Simulation summary

| formula | space group | system | method | result | experimental value |
|---|---|---|---|---|---|
| KCu3Se2 | C2/m | - | r2SCAN+rVV10 | enthalpy of formation -0.5 eV atom⁻¹ | - |
| La4Ti3O9S3(001) slab | P4/nmm | against: water | band alignment (HSE06, as a correction to r2SCAN) | HER driving force of conduction-band electrons at pH 7 from HSE06 -0.42 eV; HSE06 driving force for water oxidation at pH 7 1.27 eV; lower of the HSE06 driving forces for hydrogen and oxygen evolution at pH 7 -0.42 eV | - |
| CrO3 | Pnma | - | r2SCAN+rVV10 | volume 12 Å³ per atom | CrO3 (Ama2): volume = 14.71 Å³/atom (diffraction) |
| HgIn2Ga | R-3m | - | r²SCAN | volume 24 Å³ per atom | - |
| ordered GeS0.125Se0.5Te0.375 | Pm | +3% uniaxial strain parallel to [010] | HSE06@PBE | computed bandgap energy 0.9 eV | - |
| potassium chromite | C2/m | - | r²SCAN | highest zone-center phonon frequency of the computed cell 565.3 cm-1; largest atomic spin magnetic moment 2.443 μ_B | - |
| CaNiGa2 | Cmcm | - | PBEsol | crystallographic density D_x 5.66 g cm⁻³; total density of states (TDOS) at E_F 0.47 per eV per atom | - |
| hexagonal trisodium phosphide | P6_3/mmc | +2% biaxial strain parallel to (0001) | r²SCAN | computed bandgap energy 0.9 eV | - |
| PtAs2 | Pa-3 | - | PBEsol | bulk modulus K 157 GPa | bulk modulus = 224 GPa (cubic pyrite, powder, synchrotron X-ray diffraction in diamond anvil cell) |
| Gd2UO6 | Immm | - | r²SCAN | volume 13 Å³ per atom | - |
| LaFe4Co8 | I4/mmm | - | r²SCAN | crystallographic density D_x 8.27 g cm⁻³; decomposition energy (negative if stable) 112 meV per atom; cohesive energy E_c 4.68 eV atom⁻¹; total density of states (TDOS) at E_F 0.88 per eV per atom | - |
| YZrPt4 | F-43m | at 15 GPa | PBEsol | unit cell dimension a 7.357 Å; crystallographic density D_x 16.02 g cm⁻³; mean NN distance 2.750 Å; shortest center-to-vertex distance in the Zr coordination polyhedron 3.050 Å; longest Zr bond length in the first coordination shell 3.186 Å; volume change -6.122 % | - |
| KNO2F(NO3) | Amm2 | - | HSE06 | computed bandgap energy 3.9 eV | - |
| LiCrB2O5 | P-1 | - | r2SCAN+U | volume 9 Å³ per atom | - |
| PbOs2O6 | Amm2 | - | r²SCAN | crystallographic density D_x 9.47 g cm⁻³; cohesive energy E_c 5.14 eV atom⁻¹ | - |
| lead bromoiodide | Pnma | - | r2SCAN+rVV10 | crystallographic density D_x 7.00 g cm⁻³; cohesive energy E_c 2.90 eV atom⁻¹ | - |
| aluminium nitride | - | -1% biaxial strain parallel to (0001) | HSE06 | computed minimum direct band gap 5.702 eV | unstrained AlN (adamantine, P63mc): band gap = 6.2 eV (300 K) |
| Ge3SeS5 | Cc | - | DD-r2SCANH with spin-orbit coupling | computed bandgap energy 3.8 eV | - |
| Cs5Co2F12 | P2/m | - | r2SCAN+U | maximum atomic magnetic moment μ_max 3.12 μ_B; volume magnetization μ_0M 0.15 T | - |
| Li2EuGeS4 | I-42m | - | r2SCAN+rVV10 | crystallographic density D_x 3.77 g cm⁻³; decomposition energy (negative if stable) -32 meV per atom; cohesive energy E_c 4.18 eV atom⁻¹ | density = 3.694 g/cm³ (tetragonal, 173 K, calculated from X-ray cell) |
| Tl4(BO3)Cl | Amm2 | - | r²SCAN | volume 25 Å³ per atom | - |
| HfGe2 | Cmcm | - | PBE | net spin moment 0.0 μB/atom | - |
| ordered Hf0.5Ti0.5SSe | Pm | freestanding sheet, 2-layer-thick film | PBE+D3(BJ) | cleaving energy 0.5 J m-2 | - |
| AlWRu(11-20) slab | P3m1 | 4.2 Å thick film | PBE | mean NN distance 2.548 Å; film thickness t from the outermost nuclear positions 2.781 Å; shortest interatomic contact 2.438 Å | - |